Computed values

At the r2SCAN level, A15 V3Si (uniaxially strained by -0.8% along [111]) shows a lowest optical phonon at the zone centre (negative if imaginary) of 100.7 cm⁻¹. At the r2SCAN+rVV10 level, C5H7N5O6 (P-1) shows an energy above hull of 254 meV/atom, a cohesive energy of 4.68 eV/atom and a density of 1.94 g/cm³. At the HSE06 level, LaEr3S6 (P21/m) shows an electronic permittivity of 5.97, a refractive index of 2.44, a birefringence of 0.036, a reflectance below the gap of 0.176 and an electronic polarisability of 35.0 Å³ per formula unit. According to r2SCAN with hybrid band edges, the a-GeSiO4/4H-SiC insulator-semiconductor interface (remark: a learned potential made the glass; this method failed a lab check: barrier for electrons) has an electron barrier of 1.186 eV. At the r2SCAN+rVV10 level, VPS3 (Pnnm) shows an energy of formation of -0.7 eV per atom. According to r2SCAN+U, Rb3Cd2NiF9 (P-3m1) has an energy above hull of 0.0 meV/atom and a density of 4.97 g/cm³. According to r2SCAN+U, Ba3Fe2PtO9 (P6_3mc) (calculated at 600 K) has a lattice thermal conductivity of 1.4 W/(m K), an isotopically pure lattice thermal conductivity of 1.4 W/(m K), a lattice thermal conductivity in 100 nm grains of 1.3 W/(m K), a lattice thermal diffusivity of 0.47 mm²/s, an isochoric heat capacity of 2.98 MJ/(m³ K) and a heat capacity weighted anharmonic linewidth percent of frequency of 7.5. At the r2SCAN+rVV10 level, Rb3Sr2NpSe6 (C2/m) shows a sizes of spin moments (with spin-orbit coupling, Np) of 2.42 μB. According to r2SCAN with HSE06 band edges, Zn vacancy in MgZn3Se4 (P-43m) (in the growth that favours it most) has a formation energy with Fermi level in mid gap of 1.38 eV. According to r2SCAN+rVV10, a (10-1)-oriented C4H6O7Sr surface (P2_1) (H (out of CH) termination above 2 O, H, H, O, C, C (out of CH) and H, from the bulk band edges) has a surface electron affinity of 2.1 eV. At the r2SCAN shifted to the HSE06 gap + SOC level, Bi3TeCl7 (P3m1) shows a refractive index at long wavelengths of 2.37, an electronic permittivity of 5.60, a refractive index at 589 nm of 2.68, a birefringence at long wavelengths of 0.108, a birefringence at 589 nm of 0.241 and an onset of direct absorption at 1 per μm of 2.52 eV. According to r2SCAN, ZrPtZn (P-62m) has a density of states within about 0.4 eV of the Fermi level of 0.601 states/eV per atom. At the r2SCAN level, ScCo3C (Pm-3m) shows a unscreened plasma energy of free electrons of 3.31 eV, a lowest plasmon of 15.89 eV, a sunlight absorbed by an opaque piece of 53 %, a daylight through a 10 nm film of 23 % and a mean interband ε2 from 800 to 2500 nm of 16. At the r2SCAN+rVV10 level, the (001) surface of Zr2Zn (I4/mmm) shows a surface energy of 1.8 J/m². According to r2SCAN, La and Mn on each other's sites in La4MnOSe6 (P6_3mc) (charge: 0) has an energy to exchange two nearby atoms of 2.03 eV. At the r2SCAN+rVV10 with HSE06 band edges level, R-3m CuInO2(01-12) on R-3m CuRhO2(10-14) shows a valence offset (film less substrate) of 0.181 eV and a conduction offset (film less substrate) of -0.423 eV. At the r2SCAN+rVV10 level, C10H10LiNO3 (C2) shows a bulk over shear modulus of 2.62, a longitudinal sound speed of 3.99 km/s, a transverse sound speed of 2.01 km/s, a mean sound speed of 2.25 km/s, a Debye temperature of 321 K and a minimum lattice thermal conductivity of 1.0 W/(m K). According to r2SCAN, Ti6IrCu (I4/mmm) has an electrons per atom (filled shells, Ti 3d) of 3.0, a band centre from the Fermi level (filled shells, Ti 3d) of -1.41 eV, an electrons per atom (filled shells, Ir 5d) of 8.0, a band centre from the Fermi level (filled shells, Ir 5d) of -3.73 eV, an electrons per atom (filled shells, Cu 3d) of 9.7 and a band centre from the Fermi level (filled shells, Cu 3d) of -3.62 eV. According to r2SCAN + SOC, electrons in PrAgSn (P63mc) (remark: The undoped crystal's own electrons and holes change the coefficient by 10 μV/K or more up to 10²¹ per cm³ at 300 K, up to 10²¹ at 600 K and up to 10²¹ at 900 K, and the second set's often at heavier doping and lower temperature too. Those values hang on the overlap, and on giving electrons and holes the same relaxation time. r2SCAN can close a real gap. In the DFT code and without spin-orbit coupling, HSE06 gives these bands no gap) has a highest power factor over relaxation time (300 K) of 4.3 ×10¹⁰ W/(m K² s), a highest power factor over relaxation time (600 K) of 12 ×10¹⁰ W/(m K² s) and a highest power factor over relaxation time (900 K) of 18 ×10¹⁰ W/(m K² s). At the HISS level, SnPb4Se4Te (R3m) shows a calculated smallest direct gap of 0.701 eV. When SnPb4Se4Te (alloy, Fm-3m) is measured, the band gap is 0.14 eV (300 K, handbook value). At the r2SCAN+rVV10 level, TlGaI4 (P21/c) shows an electrons per atom (filled shells, I 5p) of 5.2 and a band centre from the valence band top (filled shells, I 5p) of -1.41 eV. According to r2SCAN, the (100) surface of Cd4BeS5 (I-4) (ending in Cd over S) has a surface energy of 0.8 J/m². At the r2SCAN shifted to the HSE06 gap + SOC level, Bi2CuSbO6 (P21/c) shows a refractive index at 589 nm (along b) of 2.51, a refractive index at 589 nm (at 47° from c) of 2.53 and a refractive index at 589 nm (at 11° from a) of 2.70. According to r2SCAN, SrCa2O3 (P-3m1) (calculated at 600 K) has a cubic forces at classical thermal displacements percent of harmonic of 21, a four phonon percent of heat carrying phonons scattering of 12 and a tunnelling percent of conductivity of 8.